Computed values

At the hybrid DFT (HSE06) level, AmTlS$_2$ (space group R-3m) shows a theoretical electronic band gap of 1.33 eV.
At the PBEsol+DMFT level, SnNi$_2$Hf$_2$ (space group Cmmm) shows a theoretical electronic band gap of 0.00 eV.
At the r²SCAN+U level, Tc$_2$Ti$_3$ZrSr$_6$O$_{18}$ (space group I4) shows a theoretical electronic band gap of 1.07 eV.
At the PBEsol0 level, PbGe$_3$O$_8$ (space group P2) shows a theoretical electronic band gap of 3.15 eV.
According to GLLB-SC, PtHf$_3$S$_8$ (space group P-3m1) has a theoretical electronic band gap of 1.77 eV.
According to hybrid DFT (HSE06), Zr$_2$PbBaO$_6$ (space group Imm2) has a theoretical electronic band gap of 4.75 eV.
At the HISS level, α-GeSe (after r2SCAN+rVV10 structural relaxation) shows a theoretical electronic band gap of 1.55 eV. Measurements on it find a band gap of 1.13 eV (single crystal, room-temperature absorption).
According to hybrid DFT (HSE06), Rb$_5$ClF$_4$ (space group C2/m) has a theoretical electronic band gap of 6.54 eV.
According to hybrid DFT (HSE06), AlBN$_2$ (space group P3m1) has a theoretical electronic band gap of 5.65 eV.
According to mBEEF, Mn2Fe3Sn3 (space group Pmmm) has a theoretical electronic band gap of 0.00 eV.
According to B1WC, LuF$_3$ (space group P-3m1) has a theoretical electronic band gap of 8.95 eV.
At the hybrid DFT (HSE06) level, B$_2$PN (space group P-4m2) shows a theoretical electronic band gap of 1.31 eV.
At the hybrid DFT (HSE06) level, Ge9Te (space group Cmc21) shows a theoretical electronic band gap of 0.73 eV.
At the hybrid DFT (HSE06) level, K$_6$Te$_2$Se (space group Immm) shows a theoretical electronic band gap of 2.93 eV.
According to hybrid DFT (HSE06), ScGaAlN3 (space group Imm2) (-1.5% uniaxial strain along [010]) has a theoretical electronic band gap of 2.95 eV.
At the hybrid DFT (HSE06) level, Nb$_3$Ti$_5$ (space group P4/mmm) shows a theoretical electronic band gap of 0.00 eV.
At the HSE06+D3 level, alpha-N (space group Pa-3) (at 0.5 GPa) (remark: doubtful: the pseudopotential, basis or grid may have caused an error) shows a theoretical electronic band gap of 9.43 eV. As measured, N2 (Pa-3) has an optical gap of 8.5 eV (film, 6 K, VUV absorption).
At the DFT (r2SCAN) level, MgCaSr$_4$ (space group P4/mmm) shows a theoretical electronic band gap of 0.00 eV.
According to hybrid DFT (HSE06), MoSeS (space group P-3m1) has a theoretical electronic band gap of 1.29 eV. Experiment gives MoSeS (P3m1) an optical gap of 1.68 eV (film, 1 layer, photoluminescence).
At the hybrid DFT (HSE06) level, Be$_2$MgN$_2$ (space group P-3m1) shows a theoretical electronic band gap of 5.41 eV.
At the hybrid DFT (HSE06) level, ZrSiTe (space group P4/nmm) shows a theoretical electronic band gap of 0.00 eV.
At the hybrid DFT (HSE06) level, a chemically disordered alloy of GaAs$_{0.244}$Sb$_{0.756}$ (space group F-43m) shows a theoretical electronic band gap of 0.82 eV.
At the r²SCAN+rVV10 level, PuU$_2$Cs$_2$Te$_6$ (space group C2/m) shows a theoretical electronic band gap of 0.10 eV.
At the HSE12 level, Cu4Si (space group I4/m) (-1% uniaxial strain along [110]) shows a theoretical electronic band gap of 0.00 eV.
According to hybrid DFT (HSE06), Na3Rh2US6 (space group C2/m) has a theoretical electronic band gap of 0.20 eV.
According to HSE03, AlNb$_3$ (space group P4/mmm) has a theoretical electronic band gap of 0.00 eV. Experimentally, AlNb3 (Pm-3n) has a band gap of 0 eV (a metal, no gap).
At the hybrid DFT (HSE06) level, a thin film exposing the (110) face of Ag$_3$Y$_2$Ba (~8 Å thick, indexed on the ordered crystal's axes, outermost Ba replaced by Eu) shows a theoretical electronic band gap of 0.00 eV.
According to hybrid DFT (HSE06), Mn(SO4)2 (space group C2/m) has a theoretical electronic band gap of 3.11 eV.
At the hybrid DFT (HSE06) level, NH$_4$At (space group P-43m) shows a theoretical electronic band gap of 3.31 eV.
At the HSE06+D3 level, C$_{26}$H$_{26}$O$_2$N$_{10}$S$_{14}$ (space group P-1) shows a theoretical electronic band gap of 0.33 eV.
At the DFT (r2SCAN) level, NiBaS$_2$ (space group P4/nmm) shows a theoretical electronic band gap of 0.00 eV.
At the DFT (r2SCAN) level, ZnPtPdMn (space group I-4m2) shows a theoretical electronic band gap of 0.00 eV.